Computed values

Cu3 Ti2 Zr3 (P6_3/mcm, hexagonal)
functional: DFT (r2SCAN)
volume: 17.2 Å³ per atom

zinc-blende BP (F-43m), -1% uniaxial strain along [111]
functional: GW (G₀W₀@PBE)
calculated band gap: 1.83 eV
experiment: unstrained BP (adamantine, F-43m): band gap = 2.0 eV (300 K)

LiSrNb2O6F (I-4m2)
functional: DFT (r2SCAN)
density: 4.41 g/cm³
energy above competing phases: 41 meV/atom
cohesive energy: 6.20 eV/atom

As2 Mn1 V1 (Pmc2_1, orthorhombic)
functional: DFT (r2SCAN)
magnetic moment: 0.00 μB per atom

hcp Mg, at 8 GPa
functional: RPBE
calculated band gap: 0.00 eV
experiment: Mg (P63/mmc) at ambient pressure: band gap = 0 eV (a metal, no gap)

Al3 P2 Sb1 (I-4m2, tetragonal)
functional: DFT (PBEsol)
lowest optical phonon at the zone centre (negative if imaginary): 77.27 cm⁻¹
mean lattice thermal conductivity at 300 K: 25.25 W/(m K)
lattice thermal conductivity across the c axis at 300 K: 30.51 W/(m K)
mean lattice thermal conductivity at 300 K with a single isotope of each element: 25.55 W/(m K)

NaScTi2O6 (R-3)
functional: DFT (r2SCAN)
density: 3.77 g/cm³
energy above competing phases: 17 meV/atom
cohesive energy: 6.42 eV/atom

Li1 P1 Zn1 (F-43m, cubic)
functional: r²SCAN, of the electrons alone, at long wavelengths
refractive index: 2.961
birefringence: 0.000